DFT results

CaZrO3 [Cmcm] by r2SCAN meta-GGA -> volume 12.6 Å^3/atom [observed: CaZrO3 (Pm-3m): volume = 12.99 Å³/atom (diffraction)]
C4O2S4 [P21/c] by r²SCAN+D3(BJ) -> volume 16.7 Å^3/atom [observed: volume = 17.27 Å³/atom (293 K, diffraction)]